GGA-PBEsol gives D03 Fe3Ga (space group Fm-3m) (at 6 GPa) a volume per atom of 11.2 A^3/atom. Experiment gives Fe3Ga (Pm-3m) at ambient pressure a volume of 12.45 Å³/atom (diffraction).
r²SCAN gives La2IrPd (space group P21/m, no. 11) a K_0 of 80 GPa.
r2SCAN+rVV10 gives NaDySe2 (space group R-3m, no. 166) a ⟨V_Bader⟩(Na) of 9.4 Å3, a ⟨V_Bader⟩(Dy) of 16.3 Å3 and a ⟨V_Bader⟩(Se) of 37.2 Å3.
r2SCAN+rVV10 gives LiHg2I (space group Cmcm, no. 63) a Fermi-level density of states of 0.096 per eV per atom.
GGA-PBEsol predicts that Zr4N2SbS (space group P-6m2, no. 187) has a lowest Γ-point phonon frequency excluding acoustic modes (imaginary reported as negative) of 98.06 cm^-1, a basal-plane resistivity due to electron-phonon scattering at 300 K of 22.06 μΩ·cm, an electron-phonon coupling strength λ of 0.368 and an average distance an electron travels between collisions at 300 K of 7.765 nm.
r²SCAN predicts that BaCa3SiN4 (space group I41/a) has a κ_L along the highest-κ direction at 300 K (r2SCAN, BTE) of 1.00 W m⁻¹ K⁻¹.
HSE06 with spin–orbit coupling predicts that orthorhombic Sb2Se3 (space group Pnma) has a S_b (undoped, 900 K) of -556 μV K⁻¹ and an intrinsic Seebeck coefficient along the c axis at 900 K of 44 μV K⁻¹.
r²SCAN gives La2CuGe6 (space group Amm2) an ε″ (interband, 0.5 eV) of 81, an ε″ (interband, 0.75 eV) of 61, an ε″ (interband, 1 eV) of 45, an ε″ (interband, 1.25 eV) of 31, an ε″ (interband, 1.5 eV) of 24 and an ε″ (interband, 2 eV) of 15.